Calculated properties

* Ho₂S₃ (space group No. 62): a photovoltaic cell's simulation (drift-diffusion, with HSE06's gap and AMSET on r²SCAN's bands) photovoltaic efficiency η in sunlight 5.97 %, fill factor under solar illumination 67 %, short-circuit current density J_sc normalized to solar irradiance 190 mA/W, PV cell open circuit voltage under solar irradiation 0.47 V
* MoScMgO₄ (space group No. 74): r²SCAN+U c-axis electron effective mass 1.8 m0, electron effective mass m_e* along the a direction 2.1 m0, b-axis electron effective mass 5.8 m0
* V4O5(AsO4)2 (space group P1): DFT-r2SCAN shortest V–O distance 1.65 Å, shortest As–O distance 1.66 Å
* La4MgSn12 (space group Im-3m), 119Sn Mössbauer spectrum: DFT-r2SCAN mean IS (vs. CaSnO₃ or SnO₂) 2.39 mm/s
* InGeTe2 (space group R-3m), +1.5% biaxial strain in the (0001) plane: PET-OMAD-S (machine-learned potential) lowest Γ-point phonon frequency excluding acoustic modes (imaginary reported as negative) 64.36 cm^-1
* LaPd2Zn10 (space group Fmmm): DFT-r2SCAN CIELAB lightness 84, a* value 0.00, CIE 1976 b* coordinate 1, colour coordinate C* (CIELAB) 1
* orthorhombic FeGdO₃: r²SCAN+rVV10 (remark: without LO-TO splitting) highest Γ-point phonon frequency 634 cm^-1; vs experiment: highest zone-centre phonon = 640.5 cm⁻¹ (powder, 80 K, Raman)
* PtCo (space group No. 63): DFT-r2SCAN Bader volume averaged over Co sites 9.9 Å³, Bader volume averaged over Pt sites 16.7 Å³
* C₄H₂N₅O₆Rb (space group No. 7): DFT-HSE06 calculated band-gap energy 3.98 eV
* Au₆Pd₂Zr (space group No. 12): DFT-r2SCAN Bader volume averaged over Zr sites 12.3 Å³, Bader volume averaged over Pd sites 16.4 Å³, Bader volume averaged over Au sites 18.3 Å³
* Tm2MgGe2 (space group P4/mbm), (001) surface, ending in 2 Tm over MgGe2 and, on the other side, ending in MgGe2 over 2 Tm: DFT-r2SCAN surface energy averaged over both terminations 1.79 J m⁻², mean direction-averaged surface stress (tensile positive) 0.3 N/m
* YCo₂CmO₆ (space group No. 26): r²SCAN+U electric field gradient (EFG) V_zz at yttrium nuclei -6.42 ×10²¹ V/m², yttrium electric field gradient (EFG) asymmetry parameter 0.14, electric field gradient (EFG) V_zz at cobalt nuclei 1.82 ×10²¹ V/m², cobalt electric field gradient (EFG) asymmetry parameter 0.88, Co quadrupolar coupling constant C_Q (absolute value) 18.5 MHz, highest NQR transition frequency for Co 3.64 MHz
* Al₃AgTi₂ (space group No. 65), +1.5% (010) biaxial strain, out-of-plane dimension fixed: DFT-HSE06 lowest Γ-point phonon frequency excluding acoustic modes (imaginary reported as negative) 107.1 cm^-1
* Ba2MgTe2Cl2 (space group I4/mmm): DFT-PBEsol lowest Γ-point phonon frequency excluding acoustic modes (imaginary reported as negative) -47.68 cm^-1, mean clamped-ion dielectric constant 4.818, isotropically averaged refractive index n(λ → ∞) 2.195, refractive index difference n_e − n_o -0.254
* Ag₂LaF₈ (space group No. 97): DFT-r2SCAN Curie temperature (Tc) 20 K, magnetic transition temperature (MFA) 25 K, Weiss constant θ 25 K, bandwidth of the spin-wave dispersion 47 meV
* RbKAlF5 (space group Pmmm): SevenNet-0 (machine-learned potential) volume 18.0 Å^3/atom